Calculated properties

Q: What does EAM (force field) give for Fe4Co5 (space group I4/mmm)?
A: The stiffness matrix element C44 is 94.80 GPa, the VRH Poisson's ratio is 0.368, the polycrystalline longitudinal sound velocity is 4.941 km/s, the transverse wave speed cT in a polycrystalline solid is 2.256 km/s and the Debye temperature from elastic constants is 337.0 K.

Task: estimate the HSE06 + spin-orbit coupling result for conduction-band electrons in BaMo₂O₅(SeO₃)₂ (space group Cmc2₁).
Answer: thermopower at 600 K for a doping level of 1e+18 cm⁻³ -700 μV K⁻¹, thermopower at 600 K for a doping level of 1e+19 cm⁻³ -501 μV K⁻¹, thermopower at 600 K for a doping level of 1e+20 cm⁻³ -304 μV K⁻¹ and thermopower at 600 K for a doping level of 1e+21 cm⁻³ -110 μV K⁻¹

Q: What does r²SCAN give for potassium gadolinium molybdate (space group Pbcn)?
A: The mean atomic volume is 16 Å3/atom.
In experiments on KGdMo2O8 (Pbcn), the volume is 15.51 Å³/atom (293 K, diffraction).

Q: What does r²SCAN give for Ba₂Mg₆Ge₃ (space group P6̄2m)?
A: The shear modulus is 31.2 GPa, the tensile modulus is 74.8 GPa, the Poisson's ratio ν is 0.20, the mass density is 3.66 g/cm³, the modulus of hydrostatic compression is 41.5 GPa and the universal anisotropy index A^U is 0.05.

Task: estimate the r²SCAN result for Ba₂AuIn₃Ga₄ (space group P4̄m2).
Answer: spectral extent of optical hyperbolicity 0.00 eV and mean imaginary dielectric constant ε₂ due to interband transitions at wavelengths of 800 to 2500 nm 30

Task: estimate the r²SCAN result for Tb₂Ru₃Ge₅ (space group Ibam).
Answer: Tb-5d N(EF) per eV per Tb atom 0.13, Ru-4d N(EF) per eV per Ru atom 0.21, Ge-4s N(EF) per eV per Ge atom 0.010 and Ge-4p N(EF) per eV per Ge atom 0.086

Q: What does r²SCAN give for ScSbO₄ (space group I4₁md)?
A: The O 2p electron count per atom (filled states) is 5.0 and the DOS-weighted average of E − E_VBM over occupied O 2p states is -2.53 eV.

Task: estimate the r²SCAN result for ScNiBN (space group P4/nmm).
Answer: 11 component of the elastic stiffness tensor in Voigt notation 313 GPa, 12 component of the elastic stiffness tensor in Voigt notation 165 GPa, 13 component of the elastic stiffness tensor in Voigt notation 130 GPa, 33 component of the elastic stiffness tensor in Voigt notation 447 GPa, 44 component of the elastic stiffness tensor in Voigt notation 110 GPa and 66 component of the elastic stiffness tensor in Voigt notation 163 GPa

Q: What does r²SCAN give for Sc₂Pt₃Cu₂ (space group C2/m)?
A: The real permittivity ε′ at 633 nm is -6.3 and the absorptive part ε2 of the complex permittivity for 633 nm light is 19.

Task: estimate the r²SCAN result for hafnium mononitride (space group P6₃/mmc).
Answer: photon-energy span of the optically clear window above the lowest-lying plasmon mode 0.00 eV, width of the photon-energy interval showing hyperbolic behaviour 0.00 eV, metric chroma (C*) 8, lightness in CIE L*a*b* colour space 85, redness (a*) 0.00 and b* 8

Task: estimate the r²SCAN result for Ti₁₀CoSb₅ (space group I422).
Answer: max. atomic-sphere spin moment ms 1.52 μB

Task: estimate the r2SCAN+U result for Cr₃B₇O₁₃F (space group F4̄3c).
Answer: mass density 3.46 g/cm³